Ga5P2As2Sb in I-4m2 was studied in PET-OMAD-S (machine-learned potential), where its lowest zone-centre optic mode frequency (negative when imaginary) equals 51.93 cm⁻¹, its coefficient of linear expansion at 300 K averaged over the three principal axes equals 5.802 ppm/°C, its thermodynamic Grüneisen parameter γ_th at 300 K equals 0.680, its constant-pressure heat capacity (Cp) at 300 K equals 230.3 J/(mol K) and its entropy at 298.15 K equals 329.6 J/(mol K). AuNi2VS4 in P-42m was studied in PBEsol+DMFT, where its coefficient of the T-linear term in the electronic heat capacity equals 64.768 mJ/(mol K²). Within r²SCAN, Hf3Fe8Al in R3m is found to have an energy above the convex hull of 18 meV per atom, an atomisation energy per atom of 5.23 eV/atom, a DOS(E_F) of 0.41 per eV per atom, a γ_band of 11.6 mJ/(mol K²), a ρ of 9.99 g cm⁻³ and a ΔE_f with SOC of -0.234 eV/atom. Within PBEsol+DMFT, VCo3Al2 in P4/mmm (ε_[001] = -2.4%, uniaxial) is found to have a coefficient of the T-linear term in the electronic heat capacity of 37.194 mJ/(mol K²). ScCo3C in Pm-3m was studied in GGA-PBEsol, where its lowest zone-centre optic mode frequency (negative when imaginary) equals 153.9 cm⁻¹, its coefficient of linear expansion at 300 K averaged over the three principal axes equals 7.447 ppm/°C, its thermodynamic Grüneisen parameter γ_th at 300 K equals 1.611, its constant-pressure heat capacity (Cp) at 300 K equals 105.65 J/(mol K) and its entropy at 298.15 K equals 115.50 J/(mol K). Within PBEsol+DMFT, TiSn2S4Te2 in Cm is found to have a coefficient of the T-linear term in the electronic heat capacity of 5.274 mJ/(mol K²). ZrTaV2Ge2 in P4mm was studied in PBEsol+DMFT, where its coefficient of the T-linear term in the electronic heat capacity equals 7.680 mJ/(mol K²). Within r²SCAN, SrCu2Si in Cmcm is found to have an energy above the convex hull of 81 meV per atom, an atomisation energy per atom of 3.80 eV/atom, a DOS(E_F) of 0.46 per eV per atom, a γ_band of 4.32 mJ/(mol K²) and a ρ of 5.30 g cm⁻³. Co4Ni3Cu in P2/m (-1% uniaxial strain along [010]) was studied in PBEsol+DMFT, where its coefficient of the T-linear term in the electronic heat capacity equals 138.72 mJ/(mol K²). Within r²SCAN, LaY3Ni8 in R3m is found to have an energy above the convex hull of 16 meV per atom, an atomisation energy per atom of 4.79 eV/atom, a DOS(E_F) of 0.37 per eV per atom, a γ_band of 10.6 mJ/(mol K²) and a ρ of 7.89 g cm⁻³. Cu6GaSi in Pmm2 was studied in r²SCAN, where its energy above the convex hull equals 10 meV per atom, its atomisation energy per atom equals 3.94 eV/atom, its DOS(E_F) equals 0.28 per eV per atom, its γ_band equals 5.28 mJ/(mol K²) and its ρ equals 8.37 g cm⁻³. Within GGA-PBEsol, ordered Sc0.25Ga0.25Al0.5N in P2/m is found to have a lowest zone-centre optic mode frequency (negative when imaginary) of 152.2 cm⁻¹, a direction-averaged optical dielectric constant of 7.397, a coefficient of linear expansion at 300 K averaged over the three principal axes of 8.661 ppm/°C, a thermodynamic Grüneisen parameter γ_th at 300 K of 1.919, a constant-pressure heat capacity (Cp) at 300 K of 36.64 J/(mol K) and an entropy at 298.15 K of 28.82 J/(mol K). ZnInAlSe4 in I-4 was studied in r²SCAN+rVV10, where its S_vib at 50 K equals 35.7 J/(mol K), its S_vib at 100 K equals 94.5 J/(mol K), its S_vib at 200 K equals 186.2 J/(mol K), its S_vib at 298 K equals 249.2 J/(mol K), its S_vib at 600 K equals 366.8 J/(mol K) and its S_vib at 1000 K equals 455.0 J/(mol K). Zr2Ag in C2/m was studied in r²SCAN, where its energy above the convex hull equals 81 meV per atom, its atomisation energy per atom equals 4.77 eV/atom, its DOS(E_F) equals 0.80 per eV per atom, its γ_band equals 5.64 mJ/(mol K²) and its ρ equals 7.57 g cm⁻³. iron monosilicide (FeSi) in Pm-3m was studied in PBEsol+DMFT, where its coefficient of the T-linear term in the electronic heat capacity equals 1.910 mJ/(mol K²). In the lab, FeSi (cubic, P213) shows a Sommerfeld coefficient of 5.1 mJ/(mol K²) (linear term below 0.1 K, from defect-induced carriers). Sr2GaNbO6 in I4/m was studied in r²SCAN, where its S_vib at 50 K equals 14 J/(mol K), its S_vib at 100 K equals 57 J/(mol K), its S_vib at 200 K equals 147 J/(mol K), its S_vib at 298 K equals 220 J/(mol K), its S_vib at 600 K equals 373 J/(mol K) and its S_vib at 1000 K equals 495 J/(mol K). Zr2Ta3Fe in R-3m was studied in r²SCAN, where its energy above the convex hull equals 18 meV per atom, its atomisation energy per atom equals 6.69 eV/atom, its DOS(E_F) equals 0.74 per eV per atom, its γ_band equals 10.44 mJ/(mol K²), its ρ equals 11.54 g cm⁻³ and its ΔE_f with SOC equals -0.041 eV/atom. orthorhombic YFO (YFeO3) was studied in r²SCAN+U, where its S_vib at 50 K equals 4.5 J/(mol K), its S_vib at 100 K equals 20.0 J/(mol K), its S_vib at 200 K equals 60.0 J/(mol K), its S_vib at 298 K equals 95.5 J/(mol K), its S_vib at 600 K equals 172.0 J/(mol K) and its S_vib at 1000 K equals 233.5 J/(mol K). VW2CN2 in C2 (at 5 GPa) was studied in PBEsol+DMFT, where its coefficient of the T-linear term in the electronic heat capacity equals 5.916 mJ/(mol K²). Within r²SCAN+rVV10, harmonic, at constant volume, Ca3CdZnAs2S2 in R3m is found to have a r²SCAN-calculated harmonic lattice heat capacity C_v at 298 K of 211.5 J/(mol K). MnCuGa in P-62m was studied in r²SCAN, where its energy above the convex hull equals 32 meV per atom, its atomisation energy per atom equals 3.48 eV/atom, its DOS(E_F) equals 0.37 per eV per atom, its γ_band equals 2.61 mJ/(mol K²) and its ρ equals 7.57 g cm⁻³. Within r²SCAN+rVV10, HgZnTe2 in Pmn21 is found to have a heat capacity C_v at 50 K of 51.6 J/(mol K), a heat capacity C_v at 100 K of 80.0 J/(mol K), a heat capacity C_v at 200 K of 94.0 J/(mol K), a heat capacity C_v at 298 K of 97.2 J/(mol K), a heat capacity C_v at 600 K of 99.2 J/(mol K) and a heat capacity C_v at 1000 K of 99.6 J/(mol K). Within r²SCAN+rVV10, CaBi2 in I41/amd is found to have an energy above the convex hull of 12 meV per atom, an atomisation energy per atom of 3.07 eV/atom, a DOS(E_F) of 0.29 per eV per atom, a γ_band of 2.07 mJ/(mol K²), a ρ of 8.30 g cm⁻³ and a ΔE_f with SOC of -0.625 eV/atom. As measured, CaBi2 (Cmcm) has a Sommerfeld coefficient of 4.11 mJ/(mol K²) (after taking off 0.5 for impurity phases, from 0.9 to 1.8 K, from the heat capacity, on a single crystal). In4BiN3 in P-43m was studied in PET-OMAD-S (machine-learned potential), where its coefficient of linear expansion at 300 K averaged over the three principal axes equals 4.962 ppm/°C, its thermodynamic Grüneisen parameter γ_th at 300 K equals 0.716, its constant-pressure heat capacity (Cp) at 300 K equals 176.56 J/(mol K) and its entropy at 298.15 K equals 257.52 J/(mol K).